Simulation summary

Formula & Space group & Case & Theory & Remark & Result & experiment \\
\hline
YSc₂Sb₃ & I4/mmm & - & HSE06 & - & calculated band-gap energy 0.00 eV & - \\
PtSnO₄ & I4₁md & - & r²SCAN & signs depend on the cell's orientation & ionic contribution to the electro-optic coefficient r33 0.33 pm/V; ionic contribution to the electro-optic coefficient r51 -0.62 pm/V; ionic contribution to the electro-optic coefficient r13 0.90 pm/V & - \\
MgPd3 & Pmmn & - & r²SCAN & - & width of the hyperbolic region 0.00 eV; average imaginary part of the interband relative permittivity (800–2500 nm) 40 & - \\
Al₄CO₄ & Cmc2₁ & +1.5% [001] uniaxial strain & r²SCAN & - & lattice parameter a 5.717 Å; cell parameter along the b axis 8.486 Å; unit-cell edge length c 9.227 Å; crystal density 2.729 g/cm3; average nearest-neighbor distance 1.801 Å; d_min(C–first shell) 1.902 Å & Al4CO4 (Cmc21): a = 5.76, b = 8.537, c = 9.121 Å (diffraction, on the paper's own axes) \\
TiRhPdSn & I4̄m2 & - & r²SCAN & - & electronic DOS at the Fermi energy 0.28 per eV per atom & - \\
CoF₂ (110) (P4₂/mnm)/ZnTe (110) (F4̄3m) heterojunction & - & - & r²SCAN+rVV10 with HSE06 band edges & - & valence band discontinuity ΔEv (positive if higher in the film) -2.41 eV; conduction band discontinuity ΔEc (positive if higher in the film) 0.521 eV & - \\
MnFe3Co2Rh2 & Pn-3m & - & r²SCAN & - & strain ε of the best symmetry-retaining coincidence lattice with InP(001) 0.5 %; area of the smallest interface cell matching the InP(001) substrate to within 2% 35 Å²; misfit strain ε on the InP(001) substrate (optimal simple match with symmetry preserved) 0.5 %; misfit strain for the best simple lattice match to InP(001) 0.5 % & - \\
URuGa & P6̄2m & - & r²SCAN & - & magnetization M 0.68 μB/atom & - \\
SrGeV2O8 & P-3 & - & r²SCAN & - & elastic constant C11 73.0 GPa; elastic constant C12 -9.0 GPa; elastic constant C13 38.1 GPa; elastic constant C33 112 GPa; elastic constant C44 43.7 GPa; elastic constant C14 9.7 GPa & - \\
CdAs₂O₆ & P3̄1m & - & r²SCAN & - & B/G 2.19; longitudinal sound velocity vL 6.41 km/s; transverse speed of sound 3.41 km/s; Debye-averaged speed of sound 3.81 km/s; θD 509 K; minimum lattice contribution to the thermal conductivity 1.5 W/(m·K) & - \\
Ag₂BeSnTe₄ & I4̄2m & (110) facet, BeSnTe₂ termination above Te & r²SCAN+rVV10 & - & vacuum work function 5.30 eV & - \\
Cd6S5Se & R3m & - & Stillinger-Weber (force field) & without LO-TO splitting & ω_max(Γ) 379 cm⁻¹ & - \\
MnCo₇ & Fm3̄m & - & r²SCAN & - & NN Co–Co separation 2.51 Å; nearest-neighbour bond length d(Mn–Co) 2.51 Å & - \\
RbBa₂TlI₆ & R3 & - & r²SCAN+D4 & doubtful & hole effective mass mh* harmonically averaged over directions 3.039 m_e & - \\
a-TiO₂-La₂O₃ (molar ratio 85.7:14.3) & - & - & r²SCAN+rVV10 & a learned potential made the glass & volumetric mass density 4.65 g/cm3 & - \\
CuZn₂AlTe₄ & I4̄2m & 300 K & r²SCAN+rVV10 & - & κ_lat 12 W/(m·K); lattice thermal conductivity without isotope scattering 13 W/(m·K); lattice thermal conductivity at a grain size of 100 nm 4.7 W/(m·K); thermal diffusivity of the lattice 8.7 mm²/s; isochoric heat capacity per unit volume 1.43 MJ/(m³ K); heat-capacity-weighted anharmonic phonon linewidth as a percentage of frequency 1.0 & - \\
NiO & Fm3̄m & - & r²SCAN+U & - & average linear thermal expansion coefficient at 300 K from r2SCAN+U in the full quasi-harmonic approximation 10.2 ppm/°C; absolute ratio of negative- to positive-Grüneisen mode contributions to thermal expansion at 300 K, calculated with r²SCAN+U 0.00 % & linear thermal expansion coefficient = 12.28 10⁻⁶/K (305 K) \\
BaCu2P4 & Fddd & holes & HSE06 with spin–orbit coupling & - & S (900 K, doping 1e+18 cm⁻³) -2 μV/K; S (900 K, doping 1e+19 cm⁻³) 0 μV/K; S (900 K, doping 1e+20 cm⁻³) 25 μV/K; S (900 K, doping 1e+21 cm⁻³) 74 μV/K & - \\
CrMnB₂ & Amm2 & - & r²SCAN & metallic, and in good metals electrons carry most of the heat & B/G 1.21; longitudinal sound velocity vL 9.24 km/s; transverse speed of sound 5.80 km/s; Debye-averaged speed of sound 6.38 km/s; θD 936 K; minimum lattice contribution to the thermal conductivity 2.8 W/(m·K) & - \\
PbTiAs2O8 & P-3 & - & r²SCAN & - & mean atomic volume 13.6 Å^3/atom & - \\
Ba₂RhAu₃In₄ & P4̄m2 & - & r²SCAN & - & electronic DOS at the Fermi energy 0.54 per eV per atom & - \\
ZnGa₂GeN₄ & I4̄2m & point defect Li(Zn) & DD-RSH-CAM & further charges may be stable & E(-/0) - E_VBM 0.91 eV; E_CBM - E(-/0) 2.53 eV & - \\
BaAgAuZn₂ & Imm2 & - & r²SCAN & - & ρλ along the worst axis 20.2 ×10⁻¹⁶ Ω m² & - \\
RbIn2AcBr6 & R3 & - & r²SCAN+rVV10 & - & Rb-site Vzz 3.53 ×10²¹ V/m²; Rb quadrupolar asymmetry parameter ηQ 0.00; Rb quadrupolar coupling constant CQ (absolute value) 11.4 MHz; position of the highest-frequency peak in the rubidium NQR spectrum 5.71 MHz; Ac-site Vzz 9.75 ×10²¹ V/m²; Ac quadrupolar asymmetry parameter ηQ 0.00 & - \\